Calculated properties

* Al8Cu4Mg [I4/mmm, tetragonal]: r2SCAN real part of the dielectric constant at a wavelength of 633 nm -16, Im(ε) at 633 nm 43
* Ru3Ba4O10 [Cmce, orthorhombic]: r2SCAN upper limit of the phonon spectrum 749 cm⁻¹, highest Γ-point LO phonon wavenumber 749 cm⁻¹, DOS-weighted average phonon frequency ω_av 291 cm⁻¹, equivalent Debye temperature for the first phonon frequency moment 558 K, widest phononic band gap 27 cm⁻¹, energy of zero-point lattice vibrations 54.1 meV/atom; vs experimental value: Debye temperature 317 K (polycrystal, calorimetric, heat capacity)